Simulation summary

copper nickel fluoride (CuNiF4) in #14; DFT-r2SCAN; maximum local moment m_max 1.69 μB; μ_0M 0.00 T; energy advantage of parallel spin alignment over the best alternative arrangement -29 meV per magnetic atom
sodium manganese iron fluoride (NaMnFeF7) in #15; r²SCAN+U; maximum local moment m_max 4.03 μB; μ_0M 0.00 T; energy advantage of parallel spin alignment over the best alternative arrangement -26.6 meV per magnetic atom
FeCrO4H2 in #6; r²SCAN+rVV10; maximum local moment m_max 3.81 μB; μ_0M 0.36 T; energy advantage of parallel spin alignment over the best alternative arrangement -139 meV per magnetic atom
uranium iridium oxide (UIrO6) in #148; r²SCAN+U; maximum local moment m_max 0.90 μB; μ_0M 0.00 T; spin polarization ratio at the Fermi energy (absolute value) 0.0 %; energy advantage of parallel spin alignment over the best alternative arrangement -130 meV per magnetic atom
Co-Ir-Pt compound Co21Ir2Pt6 in #12; DFT-r2SCAN (remark: the magnetic order is undecided); maximum local moment m_max 2.11 μB; μ_0M 1.48 T; spin polarization ratio at the Fermi energy (absolute value) 69 %
barium lead iron oxide (Ba2PbFeO6) in #99; DFT-r2SCAN; maximum local moment m_max 2.94 μB; μ_0M 0.00 T; spin polarization ratio at the Fermi energy (absolute value) 0.0 %; energy advantage of parallel spin alignment over the best alternative arrangement -43 meV per magnetic atom
iron nickel boride (Fe2NiB3) in #11; DFT-r2SCAN (remark: the magnetic order is undecided); maximum local moment m_max 2.12 μB; μ_0M 0.92 T; spin polarization ratio at the Fermi energy (absolute value) 19 %; energy advantage of parallel spin alignment over the best alternative arrangement 1 meV per magnetic atom
Lu7Cr5O18 in P21/c; r²SCAN+U (remark: the magnetic order is undecided); maximum local moment m_max 2.40 μB; μ_0M 0.11 T; energy advantage of parallel spin alignment over the best alternative arrangement -13 meV per magnetic atom
iron beryllium silicide (Fe4BeSi4) in #107; DFT-r2SCAN (remark: the magnetic order is undecided); maximum local moment m_max 0.25 μB; μ_0M 0.00 T; spin polarization ratio at the Fermi energy (absolute value) 0.0 %; energy advantage of parallel spin alignment over the best alternative arrangement -1 meV per magnetic atom
HfFe6Be6 in C2/m; DFT-r2SCAN; maximum local moment m_max 2.39 μB; μ_0M 0.98 T; spin polarization ratio at the Fermi energy (absolute value) 11 %; energy advantage of parallel spin alignment over the best alternative arrangement 90 meV per magnetic atom
Cr2AlAsO8 in #44; DFT-r2SCAN; maximum local moment m_max 1.77 μB; μ_0M 0.42 T; spin polarization ratio at the Fermi energy (absolute value) 100 %; energy advantage of parallel spin alignment over the best alternative arrangement 26.3 meV per magnetic atom
A-site-ordered perovskite V4Cu3CaO12; DFT-r2SCAN; maximum local moment m_max 0.68 μB; μ_0M 0.06 T; spin polarization ratio at the Fermi energy (absolute value) 100 %
Co-Pd compound CoPd in #187; DFT-r2SCAN; maximum local moment m_max 2.16 μB; μ_0M 1.02 T; spin polarization ratio at the Fermi energy (absolute value) 73 %; energy advantage of parallel spin alignment over the best alternative arrangement 102 meV per magnetic atom [experimental value: Co0.5Pd0.5 (alloy, Fm-3m): ordered moment = 1.97 μB (for Co, magnetic diffuse neutron scattering); CoPd (alloy, Fm-3m): saturation moment per atom = 1.165 μB (magnetic induction)]
Hf-Ni compound HfNi5 in #191; DFT-r2SCAN; maximum local moment m_max 0.44 μB; μ_0M 0.25 T; spin polarization ratio at the Fermi energy (absolute value) 52 %; energy advantage of parallel spin alignment over the best alternative arrangement 17 meV per magnetic atom
V-Mn-Fe compound VMnFe2 in #225; DFT-PBE; maximum local moment m_max 2.23 μB; μ_0M 1.08 T; spin polarization ratio at the Fermi energy (absolute value) 28 %; energy advantage of parallel spin alignment over the best alternative arrangement 25.2 meV per magnetic atom
MnNiSbSe in P3m1; r²SCAN+rVV10; maximum local moment m_max 3.92 μB; μ_0M 0.00 T; spin polarization ratio at the Fermi energy (absolute value) 0.0 %; energy advantage of parallel spin alignment over the best alternative arrangement -23 meV per magnetic atom
cesium chromium sulfide (CsCr5S8) in #12; DFT-r2SCAN; maximum local moment m_max 2.75 μB; μ_0M 0.00 T; energy advantage of parallel spin alignment over the best alternative arrangement -13 meV per magnetic atom
CsNiPdF5 in Imma; r²SCAN+rVV10; maximum local moment m_max 1.69 μB; μ_0M 0.00 T; energy advantage of parallel spin alignment over the best alternative arrangement -11 meV per magnetic atom
NaFeAs2O7 in P21; r²SCAN+U; maximum local moment m_max 4.06 μB; μ_0M 0.00 T; energy advantage of parallel spin alignment over the best alternative arrangement -17 meV per magnetic atom
Mn5FeC3 in Pmn21; DFT-r2SCAN; maximum local moment m_max 2.56 μB; μ_0M 1.93 T; spin polarization ratio at the Fermi energy (absolute value) 13 %; energy advantage of parallel spin alignment over the best alternative arrangement 78 meV per magnetic atom
MgMnS2 in P2221; DFT-r2SCAN; maximum local moment m_max 4.32 μB; μ_0M 0.00 T; energy advantage of parallel spin alignment over the best alternative arrangement -112 meV per magnetic atom
Cr2MnB12 in Pnnm; DFT-r2SCAN; maximum local moment m_max 0.60 μB; μ_0M 0.00 T; spin polarization ratio at the Fermi energy (absolute value) 0.0 %; energy advantage of parallel spin alignment over the best alternative arrangement -6 meV per magnetic atom
cerium platinum silicide (CePtSi) in #44; DFT-r2SCAN; maximum local moment m_max 0.91 μB; spin polarization ratio at the Fermi energy (absolute value) 62 %
potassium manganese molybdenum chloride (KMnMoCl6) in #26; r²SCAN+U+rVV10; maximum local moment m_max 4.45 μB; μ_0M 0.00 T; energy advantage of parallel spin alignment over the best alternative arrangement -79 meV per magnetic atom